DFT results

crystal; symmetry; case; experimental value; method; average volume per atom [Å³ per atom]
Al3Te2Se2; C2/m; -; -; PET-MAD-S 1.6 (machine-learned potential); 24
Ca3AsBr3; Pm-3m; -; -; r²SCAN+D3(BJ); 29
ordered CdGeAs0.75P1.25; Cm; -; -; PET-OMAD-S (machine-learned potential); 24
zinc-blende indium(III) antimonide; -; +2.4% uniaxial strain along [110]; unstrained InSb (F-43m): volume 33.85 Å³/atom (diffraction); PET-MAD-S 1.6 (machine-learned potential); 35
Ba2GaNbO6; Fm-3m; -; -; mBEEF; 13
TaV4Mo3; P4/mmm; -; -; DFT-PBEsol; 14
Ti2CdC MAX phase; -; -; -; DFT-PBEsol; 15
Hf2PdN; Cmcm; -; -; DFT-r2SCAN; 15